HSE06 gives Eu1 P1 Rb1 S4 [P21/m, #11] a calculated smallest direct band-gap energy Eg,dir of 2.16 eV.
r2SCAN0 predicts that Al5 Co2 [P63/mmc, #194] (remark: perhaps far from converged in the k-mesh) has a ΘD of 630 K. In the lab, Al5 Co2 (P63/mmc) shows a Debye temperature of 601 K (single crystal, calorimetric, relaxation calorimetry).
r²SCAN gives Co8 Fe4 Ga3 Ge1 [R-3m, #166] a volume per atom of 11.4 Å3/atom.
r²SCAN gives Au1 Ba1 O2 [P63/mmc, #194] an imaginary part of the interband dielectric function at 0.5 eV of 3.5, an imaginary part of the interband dielectric function at 0.75 eV of 0.36, an imaginary part of the interband dielectric function at 1 eV of 0.03, an imaginary part of the interband dielectric function at 1.25 eV of 0.00, an imaginary part of the interband dielectric function at 1.5 eV of 0.24 and an imaginary part of the interband dielectric function at 2 eV of 4.0.
r2SCAN+U predicts that CuNiRhO4 [Imma] has a DOS(EF) of 0.31 per eV per atom.
r²SCAN gives the (110) surface of Ca5Ga3 [I4/mcm] (ending in half a plane of Ca2Ga2 over 2 Ca) a scalar surface stress ½ Tr f (positive if tensile) of 0.1 N/m.
r2SCAN+rVV10 shifted to the HSE06 gap gives Ag3 Cs1 Hf1 S4 [P-43m, #215] a direct absorption coefficient at 589 nm of 0.00 per μm and a maximum theoretical PV efficiency for a 0.5-micrometer-thick absorber (direct absorption only) of 1.8 %.
r2SCAN + SOC gives holes in CaHgSn [P63mc] (remark: The undoped crystal's own electrons and holes change the coefficient by 10 μV/K or more up to 10²⁰ per cm³ at 300 K, up to 10²⁰ at 600 K and up to 10²⁰ at 900 K, and the second set's often at heavier doping and lower temperature too. Those values, of which some even have their sign reversed, hang on the overlap, and on giving electrons and holes the same relaxation time. r2SCAN can close a real gap. HSE06 gives these bands no gap) a maximum power factor divided by relaxation time at 300 K of 1.6 ×10¹⁰ W/(m K² s), a maximum power factor divided by relaxation time at 600 K of 5.7 ×10¹⁰ W/(m K² s) and a maximum power factor divided by relaxation time at 900 K of 11 ×10¹⁰ W/(m K² s).
r2SCAN+rVV10 gives Au1 Se4 Te1 [C2/m, #12] an average Bader charge of Au of 0.11 e, an average Bader charge of Te of 0.41 e and an average Bader charge of Se of -0.13 e.
PET-MAD-S 1.6 (machine-learned potential) predicts that CdGeP2 [I-42d] (on the lattice of CdGeAs2) has a min. optical phonon freq. at Γ (imag. as negative) of 71.66 cm⁻¹.
r2SCAN+rVV10 with HSE06 band edges gives a MgAg(100) [Pm-3m] contact to Cu3TaTe4(100) [P-43m] (remark: this method failed a lab check: a barrier's change between two metals on one substrate) a Schottky barrier Φn of 0.51 eV and a Schottky barrier Φp of 1.13 eV.
r2SCAN+rVV10 predicts that Ag2 Se4 Te3 [C2/c, #15] has an average Bader charge of Ag of 0.28 e, an average Bader charge of Te of 0.35 e and an average Bader charge of Se of -0.40 e.
r²SCAN gives Al1 Ta1 V1 [Amm2, #38] a calculated E_gap with SO coupling of 0.00 eV.
r2SCAN+rVV10 predicts that C10H4Fe2O7S [P-1, #2] has a m*_DOS (electrons) of 10 m_0, an effective density of states in the conduction band at 300 K of 7.9e+20 per cm³, an energy distance from the lowest conduction band to the next of 0.00 eV, a hole effective mass of 45 m_0, a hole density-of-states effective mass of 16 m_0 and a valence band effective density of states Nv at 300 K of 1.6e+21 per cm³.
r²SCAN predicts that NaLi6SbO6 [R-3m] has an average Bader charge of Na of 0.89 e, an average Bader charge of Li of 0.88 e, an average Bader charge of Sb of 3.01 e and an average Bader charge of O of -1.53 e.
r2SCAN+rVV10 gives GeNb2S4 [Pmma] a magnetic moment per atom of 0.00 Bohr magnetons per atom.
PBEsol gives Be2 Bi1 P3 Sn2 [C2, #5] a volume per atom of 21.8 Å3/atom.
r²SCAN predicts that Mg2 Sc1 Zn3 [P4/mmm, #123] has a magnetic moment per atom of 0.06 Bohr magnetons per atom.
r²SCAN predicts that Ga1 Hf5 Ru6 [Immm, #71] has an average Bader charge of Hf of 1.59 e, an average Bader charge of Ru of -1.36 e and an average Bader charge of Ga of 0.23 e.
r²SCAN predicts that Cd1 Mg2 O4 Zn1 [I-42m, #121] (T = 300 K) has a κL along a of 26 W/mK, a lattice thermal conductivity κl in the b direction of 26 W/mK and a κ_lat (c axis) of 14 W/mK.
r2SCAN with HSE06 band edges predicts that Si on the Ga site in Cu1 Ga1 Mg2 Se4 [I-42m, #121] (at the allowed chemical potentials that minimize its formation energy) (remark: further charges may be stable) has a ΔHf (EF = E_VBM + Eg/2) of 0.61 eV.
r2SCAN+rVV10 gives Ag2 Be1 Sn1 Te4 [I-42m, #121] (remark: may be too low, without LO-TO splitting) a max. phonon frequency of 456 cm⁻¹.
r²SCAN gives Bi1 P3 [R3, #146] a min. optical phonon freq. at Γ (imag. as negative) of 122.7 cm⁻¹, a Tr(κL)/3 at 300 K of 7.335 W/mK, a κL (⊥ c, 300 K) of 6.753 W/mK, a lattice thermal conductivity κL along c at 300 K of 8.499 W/mK and an isotopically pure lattice thermal conductivity κ_pure at 300 K, averaged over x, y and z of 7.335 W/mK.
r²SCAN predicts that CaPd3F9 [Cc] has a shear modulus μ of 15.5 GPa, a modulus of elasticity of 41.4 GPa, a transverse contraction ratio of 0.33, a density of 4.73 g/cm³, a hydrostatic bulk modulus of 39.9 GPa and a universal elastic anisotropy (AU) of 1.5.